## Zn3Au2Y (space group P6/mmm)
HISS results
volume: 18.0 Å³ per atom

## CoSi2 (cobalt disilicide) (space group I4/mcm)
SevenNet-0 (machine-learned potential) results
volume: 12.3 Å³ per atom
experiment: CoSi2 (Fm-3m): volume 12.87 Å³/atom (diffraction)

## ordered Cs1.5K0.5S (space group P-4m2)
PBEsol results
volume: 40.8 Å³ per atom

## HgYNa2F8 (space group P-1)
r2SCAN results
volume: 13.3 Å³ per atom

## NdCrGe3 (space group P63/mmc)
r2SCAN results
volume: 19.3 Å³ per atom
experiment: volume 18.50 Å³/atom (295 K, diffraction)

## VMn3I8 (space group R-3m)
r2SCAN+U+rVV10 results
volume: 33.8 Å³ per atom

## CaCu5-type LaNi5 (space group P6/mmm)
r2SCAN+rVV10 results
volume: 13.8 Å³ per atom
experiment: volume 14.42 Å³/atom (diffraction)

## TiAg5S4 (space group P-1)
r2SCAN+rVV10 results
volume: 18.8 Å³ per atom

## SnTiMg4O8 (space group P-1), (001) biaxial strain, ε = -1%
PET-OMat-S (machine-learned potential) results
volume: 12.4 Å³ per atom

## AuAgLa (space group Immm)
r2SCAN results
volume: 24.4 Å³ per atom

## Zn8Ni2Co (space group Immm)
r2SCAN results
volume: 12.9 Å³ per atom

## Ba3Fe2O8 (space group C2/m)
r2SCAN+U results
volume: 15.6 Å³ per atom

## Ni3TiSn2(PO4)6 (space group R3)
r2SCAN+U results
volume: 12.1 Å³ per atom

## Sn2PtS5Se (space group Cm)
PET-MAD-S 1.6+D3(BJ) (machine-learned potential) results
volume: 21.9 Å³ per atom

## Sn2Mn2Ca (space group I4/mmm)
PBEsol results
remark: not the ground state
volume: 20.6 Å³ per atom

## Rb2OHBr (space group P2_1/m)
r2SCAN+rVV10 results
volume: 25.5 Å³ per atom

## Cm6TeO12 (space group R-3)
r2SCAN results
volume: 14.9 Å³ per atom

## Ca2ZrF8 (space group I-42m)
r2SCAN results
volume: 13.8 Å³ per atom

## Lu4SrBa2O9 (space group R32), at 15 GPa
PBEsol results
volume: 14.2 Å³ per atom

## AgBa5Si2 (space group I4/mcm)
r2SCAN results
volume: 39.5 Å³ per atom

## Pb2NbTiAs2 (space group P4mm)
r2SCAN results
volume: 21.4 Å³ per atom

## LiK2AsF6 (space group Fm-3m)
r2SCAN results
volume: 13.7 Å³ per atom

## KLiMoO4·H2O (space group Pbca)
r2SCAN results
volume: 13.0 Å³ per atom
experiment: volume 13.18 Å³/atom (293 K, diffraction)

## Co12BO26H25 (space group P1)
r2SCAN+U+rVV10 results
volume: 9.9 Å³ per atom